Computed values

Compound & Symmetry & Theory & Result & observed \\
\hline
Ca3AlAs3 & Pnma & HSE06 hybrid DFT & calculated minimum direct energy gap 1.35 eV; calculated energy gap including spin-orbit interaction 1.26 eV & - \\
GaAl3N4 & Pm & HSE06 hybrid DFT & calculated minimum direct energy gap 4.93 eV & Al0.75Ga0.25N (alloy, wurtzite, P63mc): band gap 5.25 eV (film, 300 K, deep-UV photoluminescence) \\
Sr2TiSiO6 & P212121 & r2SCAN meta-GGA & calculated minimum direct energy gap 3.85 eV & - \\
Ce4NiOS6 & P63mc & HSE06 hybrid DFT & calculated minimum direct energy gap 1.24 eV & - \\
Mg$_2$HgZnSe$_4$ & No. 121 & HSE06 hybrid DFT & calculated minimum direct energy gap 2.14 eV & - \\
LiCaOCl & No. 186 & r2SCAN meta-GGA & calculated minimum direct energy gap 5.19 eV & - \\
CuBeP & P4/nmm & HSE06 hybrid DFT & calculated minimum direct energy gap 1.62 eV; calculated energy gap including spin-orbit interaction 1.26 eV & - \\
C$_{14}$H$_{12}$Ag$_2$N$_2$O$_4$ & No. 15 & HSE06 hybrid DFT & calculated minimum direct energy gap 3.27 eV; calculated energy gap including spin-orbit interaction 3.24 eV & - \\
Sn$_3$GeTe$_4$ & No. 160 & HSE06 hybrid DFT & calculated minimum direct energy gap 0.33 eV; calculated energy gap including spin-orbit interaction 0.18 eV & - \\
CdZnTe2 & I-42d & HSE06 hybrid DFT & calculated minimum direct energy gap 1.88 eV; calculated energy gap including spin-orbit interaction 1.59 eV & - \\
NiCo2Mn3(PO4)6 & P1 & r2SCAN+U & calculated minimum direct energy gap 0.88 eV & - \\
ScAlWO6 & P-31c & r2SCAN meta-GGA & calculated minimum direct energy gap 3.34 eV; calculated energy gap including spin-orbit interaction 3.23 eV & - \\